Calculated properties

Ba2Sr3As4 in P21/c, No. 14, As-site Te (TeAs), site 4e at 0.4 0.53 0.68, in the growth that favours it most / r2SCAN+rVV10 with HSE06 band edges (remark: further charges may be stable) / E_form (E_F at midgap) 0.36 eV
Mg4Ag2Zn in R-3m, No. 166 / r²SCAN / V/N 19.6 Å³ per atom
BaMoF6 in P-1 / r2SCAN+U / elastic modulus c45 4.6 GPa / elastic modulus c46 3.6 GPa / elastic modulus c56 5.1 GPa
amorphous Sn0.65Ga0.35O1.825 / r2SCAN+rVV10 (remark: a learned potential made the glass) / glass-limit thermal conductivity at room temperature from Cahill's formula 1.0 W/m·K / high-temperature amorphous limit of thermal conductivity (Cahill–Pohl) 1.2 W/m·K / longitudinal sound speed c_L 5.42 km s⁻¹ / transverse sound velocity v_t 2.83 km s⁻¹
La3SbN in P4/mbm / r2SCAN+rVV10 / interband contribution to ε_2 at 3 eV 9.2 / interband contribution to ε_2 at 5 eV 9.3
Cs3Fe2F9 in P63/mmc, No. 194 / r2SCAN+U and HSE06 / optical dielectric constant 2.28 / ionic dielectric constant 4.52 / refractive index 1.51 / optical anisotropy Δn 0.010 / optical reflectivity at photon energies below E_g 0.041 / electronic polarizability α_e 18.4 Å³ per formula unit
Ca5Bi3F in I4/mcm, No. 140, Bi-site C (CBi), site 8h at 0.34 0.84 0 / HSE / acceptor level (−/0) above E_v 0.00 eV / acceptor level (−/0) below E_c 0.42 eV
Ba2AgWO6 in C2/m, No. 12 / r2SCAN shifted to the HSE06 gap / n_b(589 nm) 3.95 / index of refraction along c at a wavelength of 589 nm 4.04 / n(589 nm) for E ⊥ bc 2.06
NaVMoO6 in Cm, No. 8 / r²SCAN / theoretical bandgap energy 3.14 eV
LiYF4(112)–Al3Sc(111) interface / r2SCAN+rVV10 with HSE06 band edges / barrier height Φ_Bn 3.36 eV
Sr0.5Ba0.5ZrO3/SrZrO3 heterojunction on a (001) SrZr0.25Sn0.75O3 substrate / a dielectric-dependent hybrid with spin–orbit coupling / valence band offset ΔE_v (positive if lower in SrZrO3) 0.0665 eV / theoretical bandgap of Sr0.5Ba0.5ZrO3 5.58 eV / theoretical bandgap of SrZrO3 5.91 eV
chalcopyrite copper gallium sulfide in I-42d, No. 122 / r²SCAN / bandgap pressure coefficient α_P 63.3 meV/GPa / theoretical V(dE_g/dV) -5.44 eV / theoretical hydrostatic deformation potential of the lowest direct gap (dE/d ln V) -5.44 eV / bulk modulus 85.9 GPa [measured: pressure slope of the gap = 34 meV/GPa (300 K, A transition), bulk modulus = 96 GPa (chalcopyrite)]
TiVC2 in Pmmn, No. 59 / r²SCAN / bulk resistivity at room temperature 36.9 μΩ-cm
Ra2SrIrO6 in Fm-3m, No. 225 / r²SCAN / net magnetic moment μ 0.00 μ_B/atom
LiNiPO4 (lithium nickel phosphate) in Pnma, No. 62 / PBE+U / unit-cell parameter a 10.207 Å / b 5.945 Å / c-axis lattice parameter 4.740 Å [measured: a = 10.02 Å (olivine, orthorhombic Pnma, Pnma setting, on the paper's own axes)]
CePuP2 in R-3m, No. 166 / r²SCAN / absolute local spin moment on Ce including SOC 0.77 Bohr magnetons / absolute local spin moment on Pu including SOC 4.46 Bohr magnetons / total spin moment (SOC included) 5.61 μB per formula unit